Computed values

Formula, Space group, System, Method, Remark, ω_max(Γ) [1/cm], expt.
cubic KTaO3, -, -, PBEsol, without LO-TO splitting, 533, "highest zone-centre phonon = 546 cm⁻¹ (single crystal, 300 K, hyper-Raman scattering)"
NbTa2, P-3m1, -, r2SCAN, without LO-TO splitting, 166, -
Tl2HfCl6, Fm-3m, -, r2SCAN+rVV10, without LO-TO splitting, 346, -
KI, "Fm-3m, #225", -, LDA, without LO-TO splitting, 115, "KI (Fm-3m): highest zone-centre phonon = 101 cm⁻¹ (film, far-infrared transmission)"
MgBNi3, Pm-3m, -, PBEsol, without LO-TO splitting, 667, -
Sr2NF, "I4_1/amd, #141", -, r2SCAN, without LO-TO splitting, 396, -
D022 TiAl3, -, "+1.5% biaxial strain in the (001) plane, other dimensions held", SevenNet-l3i5 (machine-learned potential), without LO-TO splitting, 301, -
antifluorite Na2O, -, at 2.5 GPa, PBEsol, without LO-TO splitting, 311, -
GeSiO4, I-4, -, PET-OMAD-S (machine-learned potential), without LO-TO splitting, 990, -
ScMgCuAsP, P3m1, -, r2SCAN, without LO-TO splitting, 355, -
wurtzite ZnS, "P6_3mc, #186", -0.5% uniaxial strain along [0001], PET-OMat-S (machine-learned potential), without LO-TO splitting, 326, unstrained ZnS (F-43m): highest zone-centre phonon = 277 cm⁻¹ (Raman scattering at room temperature)
AuCu3-type ScGa3, -, "-2.25% biaxial strain in the (111) plane, other dimensions held", r2SCAN, without LO-TO splitting, 282, -